When NaLi2NpI6 in R3 is calculated with r2SCAN+rVV10 shifted to the HSE06 gap, the static refractive index n(0) is 1.92, the high-frequency dielectric constant ε∞ is 3.70, the refractive index at 589 nm is 1.97, the optical birefringence (λ → ∞) is 0.015, the Δn at 589 nm is 0.021 and the νd is 27. When BaRuTeO6 in P312 is calculated with DFT-r2SCAN (remark: without LO-TO splitting), the top zone-centre optical mode is 670 cm-1. When electrons in SrS3 in P-421m is calculated with HSE06 + SOC, the Seebeck coefficient S at T = 600 K and doping concentration 1e+18 cm⁻³ is -626 μV/K, the Seebeck coefficient S at T = 600 K and doping concentration 1e+19 cm⁻³ is -429 μV/K, the Seebeck coefficient S at T = 600 K and doping concentration 1e+20 cm⁻³ is -245 μV/K and the Seebeck coefficient S at T = 600 K and doping concentration 1e+21 cm⁻³ is -116 μV/K. When B2 PdCu in Pm-3m is calculated with OFR2, the cell volume per atom is 13 Å3/atom. In experiments on it, the volume is 13.34 Å³/atom (diffraction). We ran r2SCAN+rVV10 on Cu6TaNbTe8 in P-4m2 and found that its mean onsite force constant of the copper atoms is 81 N/m, its mean onsite force constant of the tantalum atoms is 283 N/m, its mean onsite force constant of the niobium atoms is 277 N/m and its mean onsite force constant of the tellurium atoms is 140 N/m. When melilite-type Sr2CdGe2OS6 is calculated with DFT-HSE06, the computed VBM–CBM gap is 3.6 eV. In the lab, Sr2CdGe2OS6 (P-421m) shows a band gap of 2.95 eV (tetragonal). When CsAgZnCl4 in P21/m is calculated with r2SCAN+rVV10, the electron effective mass mn* (density of states) is 0.42 m₀, the effective density of states at the conduction band edge at 300 K is 6.8e+18 per cm³, the splitting between the lowest and second-lowest conduction bands is 1.12 eV, the effective mass of a hole (m*h) is 2.9 m₀, the hole density-of-states effective mass is 8.6 m₀ and the valence-band effective DOS at 300 K is 6.3e+20 per cm³. When FeTiO3F in P21 is calculated with a test of r2SCAN+U's magnetic order (no splitting calculated) (remark: not an altermagnet), the HSE06-calculated average altermagnetic (AM) splitting of opposite-spin bands is 0.000 eV. When La5GeBi4 in I4/m is calculated with r2SCAN+rVV10, the dNN(La–Ge) is 3.15 Å and the dNN(La–Bi) is 3.28 Å. We ran DFT-HSE06 on aluminum incorporated on the scandium sublattice (Al_Sc) in bixbyite scandium sesquioxide and found that its ε(1+/0) − Ev is 0.49 eV, its Ec − ε(1+/0) is 5.21 eV, its ε(0/1−) − Ev is 5.58 eV and its Ec − ε(0/1−) is 0.12 eV. We ran DFT-HSE06 on the magnesium-aluminum pair (Mg_Zn–Al_Zn) in indium gallium zinc oxide in P2/m (ordered alloy) and found that its binding energy Eb (> 0 is attractive) for Fermi energy at the valence band edge is 0.01 eV, its binding energy Eb (> 0 is attractive) for Fermi energy at mid-gap is 0.01 eV, its binding energy Eb (> 0 is attractive) for Fermi energy at the conduction band edge is 0.01 eV and its binding energy Eb (> 0 is attractive) for neutral pair from neutral constituents is 0.01 eV. We ran PET-MAD-S 1.6+D3(BJ) (machine-learned potential) on CaBeP2Te3Se3 in P1 and found that its cell volume per atom is 28 Å3/atom. When C8H18N2O4 in C2/m (at 4 GPa) is calculated with mTASK (remark: doubtful), the electron band mass is 2.20 m₀. We ran DFT-HSE06 on N on O's site in Li3Zn2SbO6 in C2/m (site 8j at 0.23 0.34 0.74) and found that its ε(1+/0) − Ev is 0.92 eV, its Ec − ε(1+/0) is 3.63 eV, its ε(0/1−) − Ev is 1.77 eV and its Ec − ε(0/1−) is 2.77 eV. We ran DFT-r2SCAN on NbPd6In in P4/mmm and found that its formation enthalpy is -0.5 eV atom⁻¹. When CuGeSbTe in R3m (on the lattice of CuGeAsTe) is calculated with DFT-HSE06, the lowest zone-centre optic mode frequency (negative when imaginary) is 32.69 cm-1.